AgCuTi₂ (P4/mmm, #123) by PBEsol => D(E) averaged from about 0.2 eV below to about 0.2 eV above EF 1.254 states/eV per atom, directionally averaged bare plasma frequency 5.627 eV, Drude ħω_p (ab-plane component) 6.181 eV, unscreened plasma frequency along c 4.312 eV, (ρλ)_avg over directions 6.441 10⁻¹⁶ Ω m², ρλ perpendicular to the c-axis 5.313 10⁻¹⁶ Ω m²
BC8 germanium, +3% biaxial strain in the (110) plane, other dimensions held by PBE => D(E) averaged from about 0.2 eV below to about 0.2 eV above EF 0.220 states/eV per atom, ΔE vs. the undeformed cell 15.90 meV/atom, mean biaxial stress (tension positive) 3.525 GPa
rock-salt zirconium nitride, -1% biaxial strain in the (001) plane by PBE => D(E) averaged from about 0.2 eV below to about 0.2 eV above EF 0.333 states/eV per atom, average electron speed at the Fermi level 10.11 10⁵ m/s, directionally averaged bare plasma frequency 8.810 eV, Drude ħω_p (ab-plane component) 8.853 eV, unscreened plasma frequency along c 8.721 eV, (ρλ)_avg over directions 6.636 10⁻¹⁶ Ω m² [expt.: ZrN (Fm-3m): plasma energy = 8.07 eV (at room temperature, by spectroscopic ellipsometry, on an epitaxial film), plasma energy = 7.66 eV (film, 295 K, Drude-Lorentz fit to published optical spectra)]
CNNbV (P3m1, #156), on the lattice of HfNbCN by r2SCAN => D(E) averaged from about 0.2 eV below to about 0.2 eV above EF 0.663 states/eV per atom, average electron speed at the Fermi level 2.967 10⁵ m/s
rock-salt NbC (Fm-3m) by PBEsol => D(E) averaged from about 0.2 eV below to about 0.2 eV above EF 0.362 states/eV per atom, average electron speed at the Fermi level 8.192 10⁵ m/s, directionally averaged bare plasma frequency 7.559 eV, (ρλ)_avg over directions 7.122 10⁻¹⁶ Ω m²
NiTe (nickel(II) telluride) (P6₃/mmc, #194), on the lattice of PdTe by PW91 => D(E) averaged from about 0.2 eV below to about 0.2 eV above EF 0.746 states/eV per atom, average electron speed at the Fermi level 4.217 10⁵ m/s, largest local spin magnetic moment μ_spin 0.000 μB
AlC₂W (P3m1, #156) by PBEsol => D(E) averaged from about 0.2 eV below to about 0.2 eV above EF 0.425 states/eV per atom, average electron speed at the Fermi level 3.279 10⁵ m/s, VRH shear modulus G 64.33 GPa, VRH-averaged elastic modulus E 173.4 GPa, C11 291.6 GPa, C12 141.1 GPa
CoNiSi₂ (P4/mmm, #123) by vdW-DF => D(E) averaged from about 0.2 eV below to about 0.2 eV above EF 0.617 states/eV per atom, average electron speed at the Fermi level 3.793 10⁵ m/s